Simulation summary

formula	space group	system	method	remark	result	lab value
Ca2AgAu4Sn3	P-4m2	-	DFT (r2SCAN)	-	ΔHf -0.5 eV atom⁻¹	-
Ba3(PO4)2	R-3m	S on O's site, site 6c at 0 0 0.33, in the growth that favours it most	r2SCAN with HSE06 band edges	-	ΔEf(q = +2) with the Fermi energy at the VBM -1.90 eV; ΔEf(q = -1) with the Fermi energy at the VBM 7.60 eV; ΔEf(q = -2) with the Fermi energy at the VBM 13.16 eV	-
K2MgB4N4H20	I41/a	holes	r2SCAN+SOC	The holes are so heavy that they may hop rather than move in bands, which the calculation assumes	Seebeck coefficient at 900 K and a carrier concentration of 1e+18 cm⁻³ 816 μV K⁻¹; Seebeck coefficient at 900 K and a carrier concentration of 1e+19 cm⁻³ 617 μV K⁻¹; Seebeck coefficient at 900 K and a carrier concentration of 1e+20 cm⁻³ 419 μV K⁻¹; Seebeck coefficient at 900 K and a carrier concentration of 1e+21 cm⁻³ 219 μV K⁻¹	-
Bi₆CdS₈I₄	P1̄, no. 2	-	r2SCAN+rVV10	-	mean Bi Bader volume 24.1 Å³; mean Cd Bader volume 17.4 Å³; mean S Bader volume 29.0 Å³; mean I Bader volume 46.4 Å³	-
Sc₃Te₂Se	C2/m, no. 12	-	DFT (r2SCAN)	-	ΔHf -1.5 eV atom⁻¹	-
RuSeS	P213	(100) surface, ending in SeS over Ru, from the bulk band edges	hybrid DFT (HSE06)	-	E_vac − E_CBM 4.4 eV	-
C₆H₁₄Cl₄CoP₂	P2₁/c, no. 14	-	DFT (LDA)	doubtful	effective mass of electrons 6.15 mₑ	-
HfTi₂N₃	P3̄m1, no. 164	-	DFT (r2SCAN)	-	cell volume per atom 10 A^3/atom	-
YMnCoC₂	I4̄m2, no. 119	-	DFT (r2SCAN)	-	Vzz(Co) 3.11 ×10²¹ V/m²; quadrupole asymmetry parameter for cobalt 0.00; Co NQCC (absolute value) 31.6 MHz; highest Co NQR frequency 6.78 MHz; Vzz(C) 1.31 ×10²¹ V/m²; quadrupole asymmetry parameter for carbon 0.91	-
Ti₂IrSi₂	P4/mbm, no. 127	-	PET-OMat-S (machine-learned potential)	-	compression modulus 177 GPa	-
Cs2Cd3Te4	P42/mcm	-	r2SCAN+rVV10	-	volumetric mass density 5.49 g/cm³; ΔE vs. competing phases 20 meV/atom; cohesive energy per atom 2.58 eV atom⁻¹	Cs2Cd3Te4 (phase not stated): density = 5.54 g/cm³
SrCu2P4	Fddd	-	DFT (r2SCAN)	-	worst-axis ρ0λ 96.6 ×10⁻¹⁶ Ω m²	-
(001) Lu₆Y₆Ni₂CuGa₃Ge₆ surface	P2₁/m, no. 11	-	RPBE	on (001), next to Cu and Y	RPBE activation energy for N₂* dissociation 1.09 eV; RPBE transition-state energy for N₂ dissociation -0.25 eV	-
MoFeNi₂	I4/mmm, no. 139	-	DFT (r2SCAN)	-	Fermi-level DOS projected onto Mo 4d orbitals (per eV per Mo atom) 0.91; Fermi-level DOS projected onto Fe 3d orbitals (per eV per Fe atom) 0.66; Fermi-level DOS projected onto Ni 3d orbitals (per eV per Ni atom) 0.47	-
Fe6Co2N	I4/mmm	-	DFT (r2SCAN)	-	Fermi-level DOS projected onto Fe 3d orbitals (per eV per Fe atom) 0.39; Fermi-level DOS projected onto Co 3d orbitals (per eV per Co atom) 0.20; Fermi-level DOS projected onto N 2p orbitals (per eV per N atom) 0.27	-
EuAg₂Si₂	I4/mmm, no. 139	-	DFT (r2SCAN)	-	lowest Γ-point phonon frequency excluding acoustic modes (imaginary reported as negative) 94.62 cm-1	-
EuNi₃N₃	C2/c, no. 15	-	DFT (r2SCAN)	-	maximum magnetic moment on an individual atom 6.39 μB; Js 0.82 T; spin polarization ratio at the Fermi energy (absolute value) 9 %	-
RuO2	I4/m	-	DFT (r2SCAN)	-	volumetric mass density 5.60 g/cm³; ΔE vs. competing phases 138 meV/atom; cohesive energy per atom 5.05 eV atom⁻¹; electronic density of states at the Fermi level N(EF) 0.45 per eV per atom	RuO2 (P42/mnm): cohesive energy = 5.02 eV per atom (heats of formation); RuO2 (rutile, P42/mnm): density = 6.97 g/cm³
HfCoP	Pnma, no. 62	-	HSE06+SOC	-	c-axis electrical conductivity per relaxation time σ/τ of the undoped material at 300 K 13 ×10¹⁸ per Ω m s; c-axis electrical conductivity per relaxation time σ/τ of the undoped material at 600 K 20 ×10¹⁸ per Ω m s; c-axis electrical conductivity per relaxation time σ/τ of the undoped material at 900 K 28 ×10¹⁸ per Ω m s	-
Pd₂Au₂Sn	I4/mmm, no. 139	-	DFT (PBEsol)	-	lowest Γ-point phonon frequency excluding acoustic modes (imaginary reported as negative) 76.21 cm-1	-
black dioptase (CuSiO3)	R-3	-	DFT (r2SCAN)	-	cell volume per atom 16 A^3/atom	volume = 15.50 Å³/atom (diffraction)
ordered SrTe₀.₅S₀.₅	R3̄m, no. 166	-	r2SCAN+rVV10	-	Te 5s orbital occupancy per atom 1.8; barycentre of the filled part of the Te 5s band referenced to the valence band edge Ev -9.71 eV; Te 5p orbital occupancy per atom 5.4; barycentre of the filled part of the Te 5p band referenced to the valence band edge Ev -1.26 eV; S 3p orbital occupancy per atom 5.4; barycentre of the filled part of the S 3p band referenced to the valence band edge Ev -2.06 eV	-
TiMnRhSi	F4̄3m, no. 216	at 600 K	DFT (r2SCAN)	-	phonon thermal conductivity (κph) 12 W m⁻¹ K⁻¹; isotopically pure lattice thermal conductivity 12 W m⁻¹ K⁻¹; κph with boundary scattering for 100 nm grains 9.6 W m⁻¹ K⁻¹; lattice thermal diffusivity 3.8 mm²/s; isochoric heat capacity per unit volume 3.19 MJ/(m³ K); heat-capacity-weighted mean anharmonic linewidth relative to frequency (%) 0.69	-
VSnO₄	P4̄2₁m, no. 113	2 + 2 superlattice	DFT (PBEsol)	-	ΔHf -2.0 eV atom⁻¹	-